Simulation summary

## triclinic Ba2V2O7 [P-1], holes
HSE06 + spin-orbit coupling results
maximum power factor divided by relaxation time at room temperature: 9.6 ×10¹⁰ W/(m K² s)
maximum power factor divided by relaxation time at 600 K: 9.1 ×10¹⁰ W/(m K² s)
maximum power factor divided by relaxation time at 900 K: 8.8 ×10¹⁰ W/(m K² s)

## zircon-type HoPO4, geometry optimized with r2SCAN
RPA results
remark: Reuss's bound; only a stand-in for this quantity
bulk modulus: 157 GPa
measured: bulk modulus 152 GPa (zircon, single crystal, 300 K, high-pressure single-crystal XRD)

## monoclinic Rb3VF6 [C2/m]
r2SCAN+U results
stiffness matrix element C46: -0.1 GPa

## BaLa2Ti3O10 [Cmcm]
r2SCAN + spin-orbit coupling results
spin-orbit-induced spin splitting in the valence band: 0.00 meV
linear-in-k valence-band spin-splitting parameter: 0.00 eV Å
CB spin splitting: 0.00 meV
linear spin-splitting coefficient of the conduction band: 0.00 eV Å

## La4Se3SCl4 [Pm], -1.2% biaxial strain in the (001) plane
M08-HX results
calculated electronic band gap: 4.40 eV

## monoclinic La8FePd2 [C2/m]
r²SCAN results
DOS(E_F): 0.90 per eV per atom

## monoclinic La3Cu2Ag2 [C2/m]
r²SCAN results
number of 5d electrons per lanthanum atom in filled states: 2.3
centroid of the occupied La 5d PDOS (E_F = 0): -1.80 eV
number of 4f electrons per lanthanum atom in filled states: 0.1
centroid of the occupied La 4f PDOS (E_F = 0): -1.81 eV
number of 3d electrons per copper atom in filled states: 9.7
centroid of the occupied Cu 3d PDOS (E_F = 0): -3.31 eV

## hexagonal SrFe2Rh3 [P6/mmm]
r²SCAN results
interband ε_2 at 3 eV: 13
interband ε_2 at 5 eV: 5.3

## orthorhombic Sr5(BO3)3Br [C2221]
r²SCAN results
ε_inf: 3.00
lattice contribution to the static dielectric constant: 7.43
index of refraction (n): 1.73
optical birefringence: 0.017
reflectivity below the band gap: 0.072
electronic part of the polarisability (α_el): 25.8 Å³ per formula unit

## Zr2TiNb [Fm-3m]
r²SCAN results
real part of the dielectric constant at a wavelength of 633 nm: -2.0
ε_2 at 633 nm: 13

## orthorhombic Cu3NiAl6 [Amm2]
MACE-MPA-0 (machine-learned potential) results
maximum phonon frequency at Γ (simulation cell): 319.4 1/cm

## CsTmZnTe3 [Cmcm], F on Te's site, site 8f at 0 0.38 0.55, in the growth that favours it most
r2SCAN+rVV10 with HSE06 band edges results
formation energy E_f of the defect with charge +1 for a Fermi level at the top of the valence band: 0.54 eV
formation energy E_f of the defect with charge 0 for a Fermi level at the top of the valence band: 2.03 eV
formation energy E_f of the defect with charge -1 for a Fermi level at the top of the valence band: 3.23 eV

## CaLaInSn [Amm2]
r²SCAN results
cell volume per atom: 31.8 Å3/atom

## cubic Cs2MgMnCl6 [Fm-3m]
r2SCAN+U+rVV10 results
calculated electronic band gap: 4.49 eV

## Pnna SnWO4(010) on R-3c IrF3(01-12)
r2SCAN+rVV10 results
W_sep: 1.70 J m⁻²
minimum interfacial distance: 2.20 Å

## hexagonal Ta4AlC3 (0001)/fluorite CaF2 (110)
r2SCAN+rVV10 results
remark: this method failed a lab check: work of separation
W_sep: 0.77 J m⁻²

## HfTe4 [P21/m]
r²SCAN results
bulk modulus: 15 GPa

## rhombohedral BaCr6S8 [R-3]
r²SCAN results
d ln μ/d ln V of the magnetic moment μ: 0.47
bulk modulus (K): 53.4 GPa

## trigonal Ce11BiO24 [P-3m1]
r²SCAN results
remark: the magnetic order is undecided
largest atomic magnetic moment: 0.13 μ_B
μ_0M: 0.02 T

## β-Si3N4, ε = -2.25% along [11-20], all other strain components zero
GGA-PBEsol results
remark: without LO-TO splitting
ω_max(Γ): 1065 1/cm
measured: unstrained Si3N4 (P63/m): highest zone-centre phonon 1047 cm⁻¹ (Raman)

## RhO2/BAs (110)
r²SCAN results
interfacial energy: -1.86 J m⁻²

## rhombohedral BeHgMg2S4 [R3m]
r2SCAN+rVV10+SOC results
cell volume per atom: 21.0 Å3/atom

## tetragonal Sc6MgAl [P4/mmm]
r²SCAN results
shortest Sc–Al distance: 3.13 Å
distance between nearest scandium atoms: 3.13 Å
shortest Sc–Mg distance: 3.18 Å

## Rb3ScAs2 [Ibam]
r2SCAN+rVV10 results
cell volume per atom: 36.2 Å3/atom